CoInS3Ti [#11]; r²SCAN+rVV10; isochoric heat capacity (50 K): 39.0 J/(mol K); isochoric heat capacity (100 K): 79.8 J/(mol K); isochoric heat capacity (200 K): 122.4 J/(mol K); isochoric heat capacity (298 K): 135.6 J/(mol K); isochoric heat capacity (600 K): 145.8 J/(mol K); isochoric heat capacity (1000 K): 148.2 J/(mol K)
BaGe7P12 [#148]; DFT (r2SCAN); isochoric heat capacity (50 K): 100 J/(mol K); isochoric heat capacity (100 K): 228 J/(mol K); isochoric heat capacity (200 K): 378 J/(mol K); isochoric heat capacity (298 K): 436 J/(mol K); isochoric heat capacity (600 K): 482 J/(mol K); isochoric heat capacity (1000 K): 492 J/(mol K)
fcc Ru; DFT (r2SCAN); mean linear thermal expansion coefficient at 300 K: 8.046 10⁻⁶/K; mean Grüneisen parameter at 300 K: 2.709; heat capacity at constant pressure at 300 K: 24.83 J/(mol K); entropy at 298.15 K: 32.02 J/(mol K) [measured: Ru (P63/mmc): linear thermal expansion coefficient 6.4 10⁻⁶/K (polycrystal, 298 K, CRC Handbook value); Ru (hcp, P63/mmc): heat capacity 24.06 J/(mol K) (298 K), standard entropy 28.614 J/(mol K) (298.15 K)]
SiV5 [#65]; PBEsol+DMFT; electronic heat capacity coefficient γ: 17.724 mJ/(mol K²)
AgPtY2 [#225]; DFT (PBEsol); lowest optical phonon at the zone centre (negative if imaginary): 52.83 cm⁻¹; mean linear thermal expansion coefficient at 300 K: 13.65 10⁻⁶/K; mean Grüneisen parameter at 300 K: 2.119; heat capacity at constant pressure at 300 K: 101.96 J/(mol K); entropy at 298.15 K: 189.92 J/(mol K)
B2CNi2Y [#139]; DFT (r2SCAN); energy above hull: 0.0 meV/atom; cohesive energy: 6.13 eV/atom; states at Fermi level: 0.55 per eV per atom; unenhanced Sommerfeld coefficient: 7.74 mJ/(mol K²); density: 6.18 g/cm³ [measured: Sommerfeld coefficient 19.74 mJ/(mol K²) (single crystal, normal state, from 8 T data at 3.5-20 K, heat-pulse thermal relaxation calorimetry)]
La3AlVSe7 [P63]; r²SCAN+rVV10; isochoric heat capacity (50 K): 108 J/(mol K); isochoric heat capacity (100 K): 206 J/(mol K); isochoric heat capacity (200 K): 268 J/(mol K); isochoric heat capacity (298 K): 283 J/(mol K); isochoric heat capacity (600 K): 295 J/(mol K); isochoric heat capacity (1000 K): 298 J/(mol K)
Al2SSe2 [#109]; r²SCAN+rVV10; vibrational entropy (50 K): 19.5 J/(mol K); vibrational entropy (100 K): 52.0 J/(mol K); vibrational entropy (200 K): 107.5 J/(mol K); vibrational entropy (298 K): 149.0 J/(mol K); vibrational entropy (600 K): 230.0 J/(mol K); vibrational entropy (1000 K): 292.5 J/(mol K)
CeCo2Ge2 [#139]; DFT (r2SCAN); energy above hull: 0.0 meV/atom; cohesive energy: 4.78 eV/atom; states at Fermi level: 0.78 per eV per atom; unenhanced Sommerfeld coefficient: 9.25 mJ/(mol K²); density: 8.10 g/cm³
CaIn2Mg [#123]; DFT (r2SCAN); energy above hull: 75 meV/atom; cohesive energy: 2.52 eV/atom; states at Fermi level: 0.46 per eV per atom; unenhanced Sommerfeld coefficient: 4.36 mJ/(mol K²); density: 4.85 g/cm³
K2IrF6 [P-3m1]; DFT (r2SCAN); isochoric heat capacity (50 K): 63.0 J/(mol K); isochoric heat capacity (100 K): 120.6 J/(mol K); isochoric heat capacity (200 K): 173.7 J/(mol K); isochoric heat capacity (298 K): 196.2 J/(mol K); isochoric heat capacity (600 K): 216.0 J/(mol K); isochoric heat capacity (1000 K): 221.4 J/(mol K)
antiperovskite Ti3InC [Pm-3m]; DFT (r2SCAN); heat capacity at constant pressure at 300 K: 108.0 J/(mol K); specific heat at 300 K: 0.400 J/(g K); electrons part of heat capacity: 2.5 J/(mol K)
Fe2HfSi2(010) slab [#57], film 6.9 angstroms in thickness; PBEsol+DMFT; electronic heat capacity coefficient γ: 34.430 mJ/(mol K²)
rocksalt HgTe [#225]; r²SCAN+rVV10; energy above hull: 94 meV/atom; cohesive energy: 1.69 eV/atom; states at Fermi level: 0.60 per eV per atom; unenhanced Sommerfeld coefficient: 2.82 mJ/(mol K²); density: 9.87 g/cm³; formation energy with spin-orbit coupling: -0.080 eV/atom [measured: HgTe (F-43m): cohesive energy 1.64 eV per atom, formation enthalpy -7.6 kcal/mol (298 K); HgTe (coloradoite, F-43m): density 8.0855 g/cm³ (X-ray)]
CaScY2 [#160]; DFT (r2SCAN); energy above hull: 109 meV/atom; cohesive energy: 3.48 eV/atom; states at Fermi level: 0.83 per eV per atom; unenhanced Sommerfeld coefficient: 7.84 mJ/(mol K²); density: 3.31 g/cm³
NiY2Zn [#123], lattice fixed to that of Y2AuZn; PBEsol+DMFT; electronic heat capacity coefficient γ: 6.716 mJ/(mol K²)
LiNSnSr [#107]; DFT (r2SCAN); energy above hull: 5 meV/atom; cohesive energy: 3.46 eV/atom; states at Fermi level: 0.21 per eV per atom; unenhanced Sommerfeld coefficient: 1.96 mJ/(mol K²); density: 4.74 g/cm³; formation energy with spin-orbit coupling: -0.602 eV/atom
Nb6OsPt [#200]; DFT (r2SCAN); energy above hull: 0.0 meV/atom; cohesive energy: 6.95 eV/atom; states at Fermi level: 0.57 per eV per atom; unenhanced Sommerfeld coefficient: 10.72 mJ/(mol K²); density: 11.39 g/cm³; formation energy with spin-orbit coupling: -0.409 eV/atom
Cl9Cr2Cs3 [#194]; r²SCAN+U+rVV10; vibrational entropy (50 K): 87 J/(mol K); vibrational entropy (100 K): 211 J/(mol K); vibrational entropy (200 K): 399 J/(mol K); vibrational entropy (298 K): 526 J/(mol K); vibrational entropy (600 K): 762 J/(mol K); vibrational entropy (1000 K): 938 J/(mol K)
NbW3 [#225]; DFT (PBEsol); lowest optical phonon at the zone centre (negative if imaginary): 172.3 cm⁻¹; mean linear thermal expansion coefficient at 300 K: 4.500 10⁻⁶/K; mean Grüneisen parameter at 300 K: 1.594; heat capacity at constant pressure at 300 K: 95.48 J/(mol K); entropy at 298.15 K: 125.24 J/(mol K)
In2CuO4 [I4/mmm]; PBEsol+DMFT; electronic heat capacity coefficient γ: 9.534 mJ/(mol K²)
ordered CoGa0.5Al0.5 [#123]; DFT (r2SCAN); energy above hull: 2 meV/atom; cohesive energy: 4.33 eV/atom; states at Fermi level: 0.21 per eV per atom; unenhanced Sommerfeld coefficient: 1.00 mJ/(mol K²); density: 7.73 g/cm³
La2IrPt3Ga4 [P-4m2]; DFT (r2SCAN); energy above hull: 0.0 meV/atom; cohesive energy: 5.37 eV/atom; states at Fermi level: 0.65 per eV per atom; unenhanced Sommerfeld coefficient: 15.3 mJ/(mol K²); density: 11.5 g/cm³; formation energy with spin-orbit coupling: -1.016 eV/atom
MnPd6Y [#123]; DFT (r2SCAN); energy above hull: 23 meV/atom; cohesive energy: 4.59 eV/atom; states at Fermi level: 0.75 per eV per atom; unenhanced Sommerfeld coefficient: 14.24 mJ/(mol K²); density: 10.11 g/cm³
ordered Na2Se0.75S0.25 [#221]; PET-OMAD-S (machine-learned potential); mean linear thermal expansion coefficient at 300 K: 30.14 10⁻⁶/K; mean Grüneisen parameter at 300 K: 1.483; heat capacity at constant pressure at 300 K: 74.61 J/(mol K); entropy at 298.15 K: 109.53 J/(mol K)
PbTi8 [#139]; PBEsol+DMFT; electronic heat capacity coefficient γ: 29.772 mJ/(mol K²)
CdS [#186]; r²SCAN+rVV10; vibrational entropy (50 K): 13.2 J/(mol K); vibrational entropy (100 K): 29.4 J/(mol K); vibrational entropy (200 K): 55.0 J/(mol K); vibrational entropy (298 K): 72.8 J/(mol K); vibrational entropy (600 K): 106.2 J/(mol K); vibrational entropy (1000 K): 131.4 J/(mol K) [measured: CdS (wurtzite, P63mc): standard entropy 71 J/(mol K) (298 K)]
Co4Ga2La3 [#12]; DFT (r2SCAN); energy above hull: 99 meV/atom; cohesive energy: 4.27 eV/atom; states at Fermi level: 0.62 per eV per atom; unenhanced Sommerfeld coefficient: 13.05 mJ/(mol K²); density: 7.27 g/cm³
hexagonal Pd2Si; PBEsol+DMFT at 600 K with a fixed double counting, paramagnetic; paramagnet's gap by DMFT: 0.0 eV; mass enhancement by DMFT: 1.02; electronic heat capacity coefficient γ by DMFT, per formula unit: 1.3 mJ/(mol K²); largest instantaneous local moment along one axis by DMFT: 0.73 μB; paramagnet's largest lasting local moment along one axis by DMFT: 0.00 μB [measured: band gap 0 eV (a metal, no gap), Sommerfeld coefficient 1.659 mJ/(mol K²) (low-temperature specific heat)]
CuGe2Zr6 [#189]; PBEsol+DMFT; electronic heat capacity coefficient γ: 23.148 mJ/(mol K²)
Sr2Pt4InSn3 [P-4m2]; DFT (r2SCAN); energy above hull: 7 meV/atom; cohesive energy: 4.70 eV/atom; states at Fermi level: 0.50 per eV per atom; unenhanced Sommerfeld coefficient: 11.9 mJ/(mol K²); density: 10.22 g/cm³; formation energy with spin-orbit coupling: -0.819 eV/atom
BaFeP [P4/nmm], (100) surface, 9.5 Å film; PBEsol+DMFT; electronic heat capacity coefficient γ: 11.544 mJ/(mol K²)